Simulation summary

DFT-r2SCAN run on BaAu6Si2 in P4/mmm finished: ΔHf = -0.3 eV atom⁻¹
MS0 run on Pb2SrS3 in P-3m1 finished: volume = 27 Å³/atom
DFT-r2SCAN run on Ta3Pt4 in I4/mmm finished: mean Bader effective charge QB of Ta = 1.36 e, mean Bader effective charge QB of Pt = -1.02 e
isotropic Eliashberg theory in r2SCAN run on Lu3CO2 in C2/c finished: isotropic Eliashberg Tc = 0.1 K
PBEsol+DMFT at 600 K with a fixed double counting, paramagnetic run on Pd14InTe in P4/mmm finished: DMFT bandgap Eg in the PM phase = 0.0 eV, m*/m_DFT from DMFT = 1.10, γ per formula unit (DMFT) = 29.6 mJ/(mol K²), maximum DMFT instantaneous local moment √⟨m_z²⟩ = 0.74 μ_B, DMFT long-time local moment along one axis in the paramagnetic state, maximum over sites = 0.10 μ_B
r2SCAN+rVV10 run on Pd3In in P63/mmc finished: ΔHf = -0.5 eV atom⁻¹ [experiment: Pd3In (I4/mmm): formation enthalpy -212.6 kJ/mol, or -0.5509 eV/atom (powder, 320 K, liquid-tin solution calorimetry)]
rVV10 run on PtS2Cl2 in C2/m (remark: doubtful) finished: hole eff. mass (directional harmonic avg.) = 1.161 m₀
DFT-r2SCAN run on TiV2B in Cmcm finished: interband ε2 at 3 eV = 19, interband ε2 at 5 eV = 9.8